Simulation summary

With r2SCAN meta-GGA, we obtain for orthorhombic Cu2O3 in Fdd2, #43 a modulus of rigidity of 55.6 GPa, a modulus of elasticity in tension of 144 GPa, a transverse contraction ratio of 0.30, a density ρ of 5.93 g/cm3, a B of 100 GPa and a universal anisotropy index (5G_V/G_R + K_V/K_R − 6) of 3.4. With r2SCAN+rVV10, we obtain for NbF4 in I4/mmm an average net Bader charge per Nb atom of 2.76 e and an average net Bader charge per F atom of -0.69 e. With r2SCAN with HSE06 band edges, we obtain for N_i in rhombohedral MgCN2 in R-3m, #166 (in the growth that favours it most) a formation energy in the +1 charge state with the Fermi level at the valence band maximum of 5.05 eV, a formation energy in the 0 charge state with the Fermi level at the valence band maximum of 5.37 eV, a formation energy in the -1 charge state with the Fermi level at the valence band maximum of 7.82 eV, a formation energy in the -2 charge state with the Fermi level at the valence band maximum of 12.05 eV and a formation energy in the -3 charge state with the Fermi level at the valence band maximum of 15.80 eV. With r2SCAN+rVV10 with HSE06 band edges, we obtain for rhombohedral RbLuS2(10-14) covered by tetragonal CuBSe2(110) a band offset VBM(CuBSe2) − VBM(RbLuS2) of 0.29 eV and a band offset CBM(CuBSe2) − CBM(RbLuS2) of -0.60 eV. With DFT (PBEsol), we obtain for Bi_Mg (site 3 of 3) in monoclinic Mg3Cd3S5Se in Pm, #6 (1 in 6) (remark: doubtful: the moment doesn't fit the electron count, so bands are partly filled on this k-mesh) a total spin moment m_s of the cell of 0.778 μ_B and a largest atomic spin magnetic moment of 0.194 μ_B. Calculations on monoclinic GaSbO4 in P2/c, #13 with HSE06 hybrid DFT yield a minimum optical phonon frequency ω_min at the Γ point (imaginary modes negative) of 165.6 cm^-1. With r2SCAN+rVV10, we obtain for tetragonal NbO2 in I4/mmm, #139 a theoretical electronic band gap of 0.0 eV. As measured, NbO2 (I41/a) has a band gap of 0.88 eV. Calculations on monoclinic La4OsPtBr2 in P2/m, #10 with r2SCAN+rVV10 yield a wavelength of the dip in R(λ) of 570 nm and a dip reflectivity R_dip of 29 %. With MVS, we obtain for tetragonal Ga4Fe4N in I4/mmm, #139 a density of electronic states g(E) within roughly 0.2 eV on either side of the Fermi level of 0.685 states/eV per atom, an electron spin polarization in an energy window around E_F of -70.36 % and a largest atomic spin magnetic moment of 2.502 μ_B. Calculations on orthorhombic Dy2Fe5B4 in Fmmm, #69 with r2SCAN meta-GGA (remark: 4f moments left out; the magnetic order is undecided) yield a magnetization M of 0.5 Bohr magnetons per atom. With r2SCAN+rVV10, we obtain for monoclinic Nb2MoO8 in P21/c, #14 a modulus of rigidity of 74 GPa and a modulus of elasticity in tension of 178 GPa. With rVV10, we obtain for Mo3WS4Se4 in P1 a Γ-point frequency of the computational cell's topmost phonon branch of 408.0 cm^-1 and a mixing energy relative to MoSSe and WSSe in the Cm structure of -1.804 meV per atom. With r2SCAN meta-GGA, we obtain for trigonal Sc2O2Se in P-3m1, #164 a nearest-neighbour Sc–O distance of 2.13 Å and a nearest-neighbour Sc–Se distance of 2.81 Å. Calculations on CsGeB3O7 in Pna21 (on the r2SCAN structure) with PBE0 yield a theoretical electronic band gap of 7.5 eV. As measured, it has a band gap of 5.76 eV. Calculations on Sr2AuP in Fm-3m with WC yield a theoretical electronic band gap of 0.5 eV. Calculations on cubic MnN in F-43m, #216 (double counting: fixed, bands: pbesol, kelvin: 600) with PBEsol+DMFT at 600 K with no U on the anions and a fixed double counting, paramagnetic yield a gap in the paramagnetic DMFT spectral function of 0.0 eV, a mass renormalisation factor within DMFT of 4.43, a Sommerfeld coefficient γ per formula unit from DMFT of 34.1 mJ/(mol K²), a maximum persistent local moment μ_loc (one Cartesian component, paramagnetic DMFT) of 1.93 μ_B and a largest DMFT instantaneous on-site magnetic moment (z component) of 2.67 μ_B. With r2SCAN + spin-orbit coupling, we obtain for negative charge carriers (e⁻) in tetragonal YZnAsO in P4/nmm, #129 a maximum PF/τ at 300 K of 25 ×10¹⁰ W/(m K² s), a maximum PF/τ at 600 K of 76 ×10¹⁰ W/(m K² s) and a maximum PF/τ at 900 K of 130 ×10¹⁰ W/(m K² s). With r2SCAN meta-GGA, we obtain for hexagonal TiRuGe in P-62m, #189 a modulus of rigidity of 83.0 GPa, a modulus of elasticity in tension of 219 GPa, a transverse contraction ratio of 0.32, a density ρ of 8.22 g/cm3, a B of 199 GPa and a universal anisotropy index (5G_V/G_R + K_V/K_R − 6) of 0.10. With r2SCAN meta-GGA, we obtain for InTa(PO4)2(SO4) in Cc a V/N of 15 Å^3/atom. With HSE06 hybrid DFT, we obtain for rhombohedral Mg2GeO4 in R-3, #148 a formation energy per atom of -2.4 eV atom⁻¹. Calculations on monoclinic Zr2SnPt in C2/m, #12 (2 + 2 superlattice) with r2SCAN meta-GGA yield a density of electronic states g(E) within roughly 0.4 eV on either side of the Fermi level of 0.636 states/eV per atom. With r2SCAN+SOC, we obtain for LuB12 in Fm-3m a theoretical electronic band gap of 0.0 eV. Experimentally, it has a band gap of 0 eV (a metal, no gap). Calculations on rhombohedral La7ZnCl12 in R-3, #148 with r2SCAN+rVV10 yield an electron DOS effective mass of 2.3 m0, a N_c at 300 K of 8.5e+19 cm^-3, an energy distance to the next-lowest conduction band with the same spin orientation of 0.28 eV, an effective mass of holes of 0.51 m0, a hole density-of-states effective mass of 2.2 m0 and a N_v at 300 K of 8.2e+19 cm^-3. With HSE06 hybrid DFT, we obtain for monoclinic NaSr2LaS4 in P2/m, #10 a theoretical electronic band gap of 2.6 eV.